DFT results

MnAl₂Si (P6₃/mmc)
functional: HSE
highest Mn on-site moment magnitude within atom-centered spheres: 1.91 Bohr magnetons

RbLiFe₂Cl₆ (P1)
functional: HSE
highest Fe on-site moment magnitude within atom-centered spheres: 3.52 Bohr magnetons

cesium trichlorocuprate(II) (CsCuCl₃) (C2/m)
functional: HSE
highest Cu on-site moment magnitude within atom-centered spheres: 0.68 Bohr magnetons
lab value: CsCuCl3 (P6122): ordered moment 0.58 μB (for Cu, at 4.2 K, by neutron diffraction, on a single crystal)

BaMnF₅ (C2/c)
functional: HSE
highest Mn on-site moment magnitude within atom-centered spheres: 3.24 Bohr magnetons

Sr₂ScWO₆ (R3̄)
functional: HSE
highest W on-site moment magnitude within atom-centered spheres: 0.41 Bohr magnetons

RbBiNiBr₆ (P312)
functional: HSE
highest Ni on-site moment magnitude within atom-centered spheres: 1.67 Bohr magnetons

Cs₂ScTe₃O₁₂ (R3̄m)
functional: HSE
highest O on-site moment magnitude within atom-centered spheres: 0.12 Bohr magnetons

Tl₂MnI₂Br₂ (C2/m)
functional: HSE
highest Mn on-site moment magnitude within atom-centered spheres: 4.51 Bohr magnetons

AgZrCl6 (C2/m)
functional: HSE
highest Ag on-site moment magnitude within atom-centered spheres: 0.41 Bohr magnetons
highest Cl on-site moment magnitude within atom-centered spheres: 0.13 Bohr magnetons

CoPtCrO₆ (C2/c)
functional: HSE
highest Co on-site moment magnitude within atom-centered spheres: 3.06 Bohr magnetons
highest Cr on-site moment magnitude within atom-centered spheres: 1.84 Bohr magnetons
highest O on-site moment magnitude within atom-centered spheres: 0.30 Bohr magnetons
highest Pt on-site moment magnitude within atom-centered spheres: 0.21 Bohr magnetons

LiMn(PO4)2 (P-1)
functional: HSE
highest Mn on-site moment magnitude within atom-centered spheres: 2.57 Bohr magnetons
highest O on-site moment magnitude within atom-centered spheres: 0.35 Bohr magnetons

RbVOF₃ (Pbam)
functional: HSE
highest V on-site moment magnitude within atom-centered spheres: 0.73 Bohr magnetons
highest O on-site moment magnitude within atom-centered spheres: 0.11 Bohr magnetons